Simulation summary

crystal	space group	case	theory	remark	result	measured
wurtzite BP	P63mc	-0.8% uniaxial strain along [11-20]	CAM-B3LYP	-	volume 11.5 Å³ per atom	unstrained BP (F-43m): volume = 11.77 Å³/atom (diffraction)
intermetallic SrPdInGa	R3m	-	r²SCAN	-	colour CIELAB (L*) 79; colour CIELAB (a*) -8; colour CIELAB (b*) 22; colour CIELAB (C*) 23	-
Ba3CaP2N6	P-3m1	-	r²SCAN shifted to the HSE06 gap	-	theoretical onset above band gap 1.71 eV; onset of direct absorption at 10 per μm 4.63 eV; direct absorption at 589 nm 0.0055 per μm; efficiency of an ideal solar cell 0.5 μm thick by direct absorption 1.4 %	-
orthorhombic perovskite GaLaO3	-	oxygen vacancy, site 8d at 0.23 0.54 0.73	DD-RSH-CAM	further charges may be stable	transition level above valence band (+2/+1) 3.94 eV; transition level below conduction band (+2/+1) 2.53 eV; transition level above valence band (+1/0) 4.17 eV; transition level below conduction band (+1/0) 2.31 eV; transition level above valence band (0/-2) 6.01 eV; transition level below conduction band (0/-2) 0.46 eV	-
InCu2Se2S	Cc	-	r²SCAN	-	field gradient Vzz (In) 3.93 ×10²¹ V/m²; field gradient's asymmetry (In) 0.97; quadrupole coupling size (In) 73.3 MHz; highest NQR line (In) 11.2 MHz; field gradient Vzz (S) 4.73 ×10²¹ V/m²; field gradient's asymmetry (S) 0.11	-
C12H14N4O3	P-1	-	r²SCAN+rVV10	-	gap slope with pressure -137 meV/GPa; theoretical gap slope with log volume 1.66 eV; theoretical least direct gap slope with log volume 1.68 eV; hydrostatic bulk modulus 12.2 GPa	-
B4N3As	P3m1	+2.4% biaxial strain in the (0001) plane, other dimensions held	SCAN	-	theoretical band gap 0.00 eV	-
γ-AlLiO2	-	-	PBE	-	lattice constant a 5.223 Å; lattice constant c 6.296 Å	a = 5.169, c = 6.268 Å (γ, tetragonal)
film of Au(110) on KPrTe2(10-14)	-	-	r²SCAN+rVV10	-	shortest distance across 2.71 Å; interface dipole 1.36 eV	-
Sr4N2HI	R-3m	-	optB88-vdW	-	lowest optical phonon at the zone centre (negative if imaginary) 46.25 cm⁻¹	-
In4PAsBiSb	Pm	-	PBEsol	-	bulk modulus 48 GPa	-
Tl2GeSe3	P-1	-	r²SCAN and r²SCAN+rVV10	-	highest polar longitudinal frequency 313 cm-1	-
cubic Na2S	-	-	r²SCAN	-	lattice constant a 6.509 Å	a = 6.537 Å (anti-fluorite, 298 K)
Ca2AtCl3	C2/m	-	r²SCAN+rVV10	-	exfoliation energy 7.8 meV/Å²; exfoliation energy 39 meV/atom; layer ionisation energy 6.35 eV	-
Sm3Si2O8Cl	Pnma	-	r²SCAN	-	electrons per atom (filled shells, Cl 3p) 5.4; band centre from the valence band top (filled shells, Cl 3p) -2.38 eV	-
cesium sodium mercury fluoride Cs3Na2HgF9	P-3m1	-	r²SCAN	-	mean Bader charge (Cs) 0.92 e; mean Bader charge (Na) 0.90 e; mean Bader charge (Hg) 1.71 e; mean Bader charge (F) -0.70 e	-